| formula | space group | functional | remark | result | lab value |
|---|---|---|---|---|---|
| CaRhP | Pnma | r²SCAN+rVV10 | - | N(EF) 0.442 per eV per atom | - |
| trirutile CoTa2O6 | - | DFT (PBE) | - | calculated energy band gap 0.61 eV | optical gap 3.22 eV (taking the gap as direct, at an unstated temperature, by diffuse reflectance, on a powder) |
| Cu(111) deposited on TaC(110) | - | r²SCAN+rVV10 | - | ideal work of separation (W_sep) 3.66 J/m^2; interfacial work of adhesion (bounded above by 2γ of the metal) 3.66 J/m^2; angle of contact 13 °; interfacial separation 2.01 Å | - |
| Ag(100) contact to Cs2HgO2(001) | - | r²SCAN+rVV10 with HSE06 band edges | this method failed a lab check: a barrier's change between two metals on one substrate | electron barrier height 2.61 eV; hole barrier height 0.802 eV | - |
| TiNbZnSn | Pmmm | DFT (r2SCAN) | - | principal component of the electric field gradient at the tin site -13.8 ×10²¹ V/m²; EFG asymmetry parameter η at the Sn site 0.15 | - |
| Ba6PtP2 | C2/m | r²SCAN+rVV10 | - | stiffness matrix element C46 3.9 GPa | - |
| Mn2Pd8P | Immm | DFT (r2SCAN) | - | ρλ along the worst axis 32.9 ×10⁻¹⁶ Ω m² | - |
| CrTiSnO6 | P42nm | r²SCAN + spin-orbit coupling | - | magnetocrystalline anisotropy K 0.084 MJ/m³; magnetic anisotropy energy (MAE) 0.050 meV per magnetic atom; magnetocrystalline anisotropy field μ₀H_A 0.87 T; magnetic hardness parameter κ 1.34; theoretical maximum energy product 12 kJ/m³; spin-only magnetisation 0.24 T | - |